phosphenic fluoride in P2₁, No. 4 by r2SCAN+rVV10 => average volume per atom 12 Å3/atom
La2 O5 Zr1 in Pnma, No. 62 by r2SCAN => average volume per atom 16 Å3/atom
NH₄Sn(C₂O₄)F in P2₁/c, No. 14 by r2SCAN+rVV10 => average volume per atom 11 Å3/atom
C2 Ga2 Ti5 Zr1 in Amm2, No. 38 by r2SCAN+D3(BJ)-ATM => average volume per atom 15 Å3/atom
rubidium hexafluoroarsenate in R3̄, No. 148 by r2SCAN+rVV10 => average volume per atom 14 Å3/atom
F7 Fr2 Hg2 Rb1 in I4/mmm, No. 139 by r2SCAN => average volume per atom 21 Å3/atom
Au2P2TeSe3 in P1 by rVV10 => average volume per atom 26 Å3/atom
S7 Se1 Sn2 Ta2 in P3m1, No. 156, under an applied pressure of 0.5 GPa by HSE06+D3(BJ) => average volume per atom 20 Å3/atom
PtCu in Pmmn by PBEsol => average volume per atom 13 Å3/atom
Sc4AuGa3 in P4/mmm by PET-MAD-S 1.6 (machine-learned potential) => average volume per atom 19 Å3/atom
Na2 O4 Sb1 Y1 in P2/m, No. 10 by r2SCAN => average volume per atom 14 Å3/atom
Ba3 Nb2 O9 Sr1 in P3̄m1, No. 164 by PBEsol => average volume per atom 15 Å3/atom [expt.: Ba3 Nb2 O9 Sr1 (P63/mmc): volume = 16.33 Å³/atom (diffraction)]
SrAl2O4 in R-3m by r2SCAN => average volume per atom 20 Å3/atom [expt.: SrAl2O4 (P21): volume = 13.71 Å³/atom (diffraction)]
B1 Ga1 N2 in P6̄m2, No. 187, under an applied pressure of 2 GPa by HSE06+D3 => average volume per atom 12 Å3/atom
La8 P4 S3 in C2/m, No. 12 by r2SCAN+rVV10 => average volume per atom 28 Å3/atom
F7 La1 Nb1 in P1̄, No. 2 by r2SCAN+rVV10 => average volume per atom 13 Å3/atom